DFT results

HSE06 gives a complex of a substitutional Sn atom and a substitutional Si atom in cubic diamond (carbon) a complex binding energy (positive means attraction) for Si_C^{0} + Sn_C^{0} + 2 h⁺ ⇌ (Si_C-Sn_C)^{+2} of -0.87 eV, a complex binding energy (positive means attraction) for Si_C^{0} + Sn_C^{0} + h⁺ ⇌ (Si_C-Sn_C)^{+1} of -2.05 eV and a complex binding energy (positive means attraction) for Si_C^{0} + Sn_C^{0} ⇌ (Si_C-Sn_C)^{0} of -3.44 eV. r2SCAN predicts that La3Au2Si3 (space group Cmcm) has a Fermi-level DOS including spin-orbit effects of 0.79 per eV per atom. r2SCAN predicts that a complex of a N substitutional on O and a Hf substitutional on Al in alpha-alumina (space group R-3c, rhombohedral) (remark: Hf_Al–N_O(+4) may not be converged) has a complex binding energy (positive means attraction) for Hf_Al^{+1} + N_O^{+3} ⇌ (Hf_Al-N_O)^{+4} of -1.25 eV. r2SCAN predicts that tetragonal BaSr2Ag2 (space group P4/mbm, tetragonal) has an enthalpy of formation of -0.21 eV atom⁻¹. HSE06 predicts that Tl2MnGaSe4 (space group I-4) has a calculated band gap of 0.65 eV. HSE06 gives hexagonal zinc telluride (space group P63mc, hexagonal) (uniaxial strain ε = +1% along [11-20]) an a of 4.333 Å, a cell parameter along the c axis of 7.116 Å, a ρ_calc of 5.502 g/cc, an average nearest-neighbor distance of 2.659 Å, a minimum distance from Te to its nearest neighbors of 2.659 Å and a maximum first-shell bond length around tellurium of 2.666 Å. Measurements on unstrained ZnTe (P63mc) find a = 4.27, c = 6.99 Å (diffraction). Measurements on unstrained ZnTe (zinc blende, F-43m) find a density of 5.54 g/cm³. r2SCAN predicts that monoclinic K3AgPb2O6 (space group C2/m, monoclinic) has a d_NN(Pb–O) of 2.22 Å, a d_NN(Ag–O) of 2.46 Å and a d_NN(K–O) of 2.59 Å. rev-vdW-DF2 predicts that tetragonal AcSnO (space group P4/nmm, tetragonal) has a total magnetic moment per atom of 0.00 Bohr magnetons per atom. r2SCAN predicts that Zr5Si2Te (space group I4/mcm) has a d_NN(Si–Si) of 2.56 Å, a d_NN(Zr–Si) of 2.75 Å and a d_NN(Zr–Te) of 2.98 Å. r2SCAN predicts that orthorhombic SrAgAu2Ge (space group Imm2, orthorhombic) has a colour parameter L* of 79, an a* value of 0.00, a CIELAB yellow-blue coordinate b* of -3 and a CIE 1976 a,b chroma of 3. r2SCAN predicts that orthorhombic scandium oxysulfide (space group Fddd, orthorhombic) has a ρ_calc of 3.69 g/cc. PET-MAD-S 1.6 (machine-learned potential) predicts that tetragonal AgZn2AlSe4 (space group I-42m, tetragonal) has a bulk modulus of 58 GPa. r2SCAN predicts that monoclinic Ti3Co2Ga4 (space group C2/m, monoclinic) has a total magnetic moment per atom of 0.00 Bohr magnetons per atom. r2SCAN predicts that tetragonal SrPd2SnP (space group P4/nmm, tetragonal) has an average Sr Bader charge of 1.41 e, an average Pd Bader charge of -0.52 e, an average Sn Bader charge of 0.15 e and an average P Bader charge of -0.52 e. PBEsol gives tetragonal CaPbTeS (space group P4/mmm, tetragonal) a cell volume per atom of 28.7 Å3/atom. r2SCAN predicts that tetragonal zinc titanium nitride (space group I-42d, tetragonal) has an enthalpy of formation of -1.05 eV atom⁻¹. r2SCAN gives monoclinic Mg17MnAl11 (space group Cm, monoclinic) a Mn 3d PDOS at E_F (states/eV/Mn atom) of 0.86 and an Al 3p PDOS at E_F (states/eV/Al atom) of 0.32. r2SCAN gives skutterudite LaRu4As12 an optical absorption per unit volume of a small spherical particle in water between 400 and 700 nm of 5.6 μm²/μm³ and an optical absorption per unit volume of a small spherical particle in water between 700 and 1350 nm of 1.4 μm²/μm³. r2SCAN shifted to the HSE06 gap with spin–orbit coupling gives monoclinic Sr6Bi2SbP (space group P21/c, monoclinic) a calculated absorption edge offset above E_g of 0.28 eV, a direct optical absorption onset E_onset at 10 μm⁻¹ of 1.70 eV, a linear absorption coefficient (direct transitions, 589 nm) of 27 per μm and a limiting efficiency of a 0.5-micrometre-thick solar cell based on the direct absorption spectrum of 23.4 %. r2SCAN gives Na3PuO4(O2) (space group P21/c) an electron DOS effective mass of 9.2 m₀, a conduction band effective density of states N_c at 300 K of 6.9e+20 per cm³, an energy difference from the first conduction band to the next with the same spin of 0.00 eV, an effective mass of holes of 3.4 m₀, a hole density-of-states effective mass of 4.4 m₀ and an effective density of states at the valence band edge at 300 K of 2.3e+20 per cm³. r2SCAN gives Ni2Zn (space group C2/m) (remark: metallic, and in good metals electrons carry most of the heat) a Pugh ratio (K/G) of 2.46, a longitudinal elastic wave velocity (v_l) of 5.60 km/s, a transverse sound velocity of 2.88 km/s, a v_m of 3.22 km/s, a Debye temperature T_D of 429 K and a minimal lattice thermal conductivity (k_min) of 1.3 W/m-K. r2SCAN+rVV10 gives ThRh3(110)/BiFeO3(11-20) a shortest film–substrate distance of 2.08 Å. r2SCAN gives rocksalt cesium fluoride a cell volume per atom of 27.2 Å3/atom. In experiments on CsF (Fm-3m), the volume is 27.11 Å³/atom (diffraction). HSE06 predicts that Li migration by the interstitial mechanism in GeO2 (space group P42/mnm) (rutile, charge +1) has a [0 0 1] migration barrier of 0.02 eV. r2SCAN predicts that cubic RbKW2O6 (space group Fm-3m, cubic) has a bulk modulus of 223 GPa. r2SCAN predicts that Rb2KInF6 (space group I4/m) has a dE_g/dP of 79.1 meV/GPa, a calculated hydrostatic deformation potential of the gap (dE_g/dlnV) of -2.92 eV, a calculated direct band gap deformation potential ∂E_g,dir/∂ln V of -4.30 eV and a K of 36.9 GPa. r2SCAN+rVV10 predicts that monoclinic Ba3Sb2S7 (space group C2/c, monoclinic) has a distance to the convex hull of 0.0 meV atom⁻¹, a crystal binding energy relative to isolated atoms of 4.28 eV atom⁻¹, a ρ_calc of 4.21 g/cc and a ΔE_f with SOC of -1.461 eV atom⁻¹. PBEsol gives tetragonal BeAu2Br4 (space group I-42m, tetragonal) a cell volume per atom of 27.5 Å3/atom. HSE06 gives a Li substitutional on Cd in tetragonal Mg2HgCdS4 (space group I-42m, tetragonal) a transition level ε(+1/-1) measured from the VBM of 0.82 eV and a transition level ε(+1/-1) measured down from the CBM of 1.76 eV. r2SCAN gives cubic GeAs4S8 (space group F-43m, cubic) an electronic dielectric constant of 10.4, an ε_0 − ε_∞ of 20.3, an index of refraction of 3.22, a n_max − n_min of 0.000, a reflectance in the transparent region below the gap of 0.277 and a high-frequency polarizability α_∞ of 53.5 Å³ per formula unit. HSE06 gives N on O's site next to Zr on Si's site in α-quartz SiO2 (space group P3221) a complex binding energy (positive means attraction) for N_O^{+1} + Zr_Si^{0} + h⁺ ⇌ (N_O-Zr_Si)^{+2} of 1.66 eV, a complex binding energy (positive means attraction) for N_O^{+1} + Zr_Si^{0} ⇌ (N_O-Zr_Si)^{+1} of 0.12 eV, a complex binding energy (positive means attraction) for N_O^{0} + Zr_Si^{0} ⇌ (N_O-Zr_Si)^{0} of -0.34 eV and a complex binding energy (positive means attraction) for N_O^{-1} + Zr_Si^{0} ⇌ (N_O-Zr_Si)^{-1} of -0.16 eV. r2SCAN gives hexagonal ScFe3Ge2 (space group P63/mmc, hexagonal) a bulk modulus of 109 GPa.